DFT results

rhombohedral SbI$_3$(10-14) surface, outermost layer I (out of SbI$_2$), subsurface half a layer of I, SbI (out of SbI$_2$) and SbI$_2$, from the bulk band edges by hybrid DFT (HSE06) => surface ionization energy 6.45 eV
MgMn2O4 (Cm) by r2SCAN+U => nearest neighbours (Mn–O) 1.89 Å, nearest neighbours (Mg–O) 1.96 Å
MgZn$_4$Co$_6$O$_{16}$ (Cm) by r2SCAN+U => hole mass (along b) 6.8 m_e, hole mass (along a) 10 m_e
rhombohedral WS$_2$, -0.8% axial strain in the [1-100] direction by r2SCAN+D3(BJ) => volume 17.9 Å³ per atom; vs experiment: unstrained WS2 (R3m): volume = 17.74 Å³/atom (diffraction)
Cr$_2$TaO$_6$ (P-31m) by r2SCAN+U => mean Bader charge (Cr) 1.99 e, mean Bader charge (Ta) 3.07 e, mean Bader charge (O) -1.17 e
CsRb$_2$NbSe$_3$Te (Cm) by DFT (LDA) => formation energy -1.02 eV per atom
VNiPt2 (Pmmn) by DFT (r2SCAN) => plasma frequency 3.57 eV, rms Fermi velocity 3.30 ×10⁵ m/s, resistivity times mean free path 13.8 ×10⁻¹⁶ Ω m², lowest plasma frequency 2.66 eV, highest plasma frequency 4.24 eV, resistivity times mean free path along best axis 9.79 ×10⁻¹⁶ Ω m²
ZnSiO2 (P1) by DFT (r2SCAN) => density 3.45 g/cm³, energy above competing phases 39 meV/atom, cohesive energy 5.18 eV/atom, states at Fermi level 0.05 per eV per atom
GaN/In$_{0.125}$Al$_{0.875}$N heterojunction on GaN(10−10) by HSE06 with spin–orbit coupling (remark: this method failed a lab check: barrier for holes) => hole barrier from the first layer into the second 0.397 eV
Ba$_2$Cd$_2$Au$_4$ZnHg (C222) by PET-MAD-S 1.6 (machine-learned potential) => volume 25.2 Å³ per atom
TmMgIn (P-62m) by DFT (r2SCAN) => mean Bader basin volume (Tm) 19.6 Å³, mean Bader basin volume (Mg) 8.0 Å³, mean Bader basin volume (In) 45.8 Å³
V$_2$Mo$_8$Al (C2/m) by DFT (r2SCAN) => interband ε2 (3 eV) 26, interband ε2 (5 eV) 16
Na5GeP3 (P21/c) by DFT (r2SCAN) => field gradient Vzz (Ge) -4.01 ×10²¹ V/m², field gradient's asymmetry (Ge) 0.98, quadrupole coupling size (Ge) 19.0 MHz, highest NQR line (Ge) 2.91 MHz
MnMoTeO6 (P21212) by r2SCAN+U+rVV10 => exfoliation energy 33.9 meV/Å²
Sc4Ru2PdCu (R-3m) by DFT (r2SCAN) => permittivity at 633 nm (ε1) -4.4, permittivity at 633 nm (ε2) 12
CoFeAm$_2$O$_6$ (P2$_1$/c) by r2SCAN+U => mean Bader basin volume (Co) 7.1 Å³, mean Bader basin volume (Fe) 7.2 Å³, mean Bader basin volume (Am) 16.4 Å³, mean Bader basin volume (O) 10.9 Å³
Sc$_3$Co$_2$Pd(110) surface (P4/mmm), t$_{film}$ = 8.9 Å by DFT-PBEsol => work function 3.88 eV
C14 TiCr2 (P63/mmc) by r2SCAN+rVV10 => spin moment of Ti 0.00 μB, spin moment of Cr 0.00 μB
Y2Cu3Si (Pmm2) by DFT (r2SCAN) => width of hyperbolic range 0.00 eV, mean interband ε2 from 800 to 2500 nm 30
Er3Ni7B2 (P63/mmc) by DFT (r2SCAN) => resistivity times mean free path along worst axis 23.3 ×10⁻¹⁶ Ω m²
beta-Ba$_3$Ge$_4$ by DFT (r2SCAN) => volume 32.3 Å³ per atom; vs experiment: volume = 31.93 Å³/atom (diffraction)
TiCu2Au3 (P4/mmm) by DFT (r2SCAN) => states at Fermi level with spin-orbit coupling 0.47 per eV per atom
GaAs/Al$_{0.125}$Ga$_{0.875}$As$_{0.6875}$P$_{0.3125}$ heterojunction on GaAs(001) by HSE06 with spin–orbit coupling => electron barrier from the first layer into the second 0.233 eV, hole barrier from the first layer into the second 0.156 eV, calculated first layer's gap 1.30 eV, calculated second layer's gap 1.69 eV
Sr$_3$Sn$_2$Se$_7$(10-2) surface (P2$_1$/c) by r2SCAN+rVV10 (remark: perhaps lowered by a distortion) => surface energy 0.47 J/m²
Ba$_8$Ni$_3$Si$_{43}$ (R32) by DFT (r2SCAN) => mean Bader basin volume (Ba) 25.4 Å³, mean Bader basin volume (Ni) 16.7 Å³, mean Bader basin volume (Si) 19.6 Å³
FeZr$_6$Cl$_{15}$ (Im-3m) by r2SCAN+rVV10 => site moments (Fe) -0.21 μB, site moments (Zr) 0.08 μB
ilmenite-type MgGeO3 (R-3) by DFT-PBEsol => volume 9.8 Å³ per atom; vs experiment: volume = 9.67 Å³/atom (diffraction)
MgFe2Cl8 (C2/m) by hybrid DFT (HSE06) => sizes of the largest moments within atomic spheres (Fe) 3.90 μB, sizes of the largest moments within atomic spheres (Cl) 0.20 μB
a-In$_{26.9}$Zn$_{6.5}$Ga$_{4.5}$Sn$_{2.9}$O$_{59.3}$ by r2SCAN+rVV10 (remark: a learned potential made the glass) => harmonic heat capacity (100 K) 0.175 J/(g K), harmonic heat capacity (150 K) 0.253 J/(g K), harmonic heat capacity (200 K) 0.312 J/(g K), harmonic heat capacity (250 K) 0.355 J/(g K), harmonic heat capacity (300 K) 0.386 J/(g K), harmonic heat capacity (400 K) 0.423 J/(g K)
Cs$_3$KSb$_2$O$_5$ (Cm) by r2SCAN+rVV10 shifted to the HSE06 gap => refractive index at long wavelengths 1.82, electronic permittivity 3.30, refractive index at 589 nm 1.87, birefringence at long wavelengths 0.076, birefringence at 589 nm 0.102, Abbe number 18
MgNi4Zn3 (P4/mmm) by DFT-PBEsol => lowest optical phonon at the zone centre (negative if imaginary) 132.0 cm⁻¹
Sc$_2$Mg$_3$Pt$_4$ (C2/m) by DFT (r2SCAN) => shear modulus 46.1 GPa, Young's modulus 123 GPa, Poisson ratio 0.33, density 10.3 g/cm³, hydrostatic bulk modulus 119 GPa, universal anisotropy index 1.4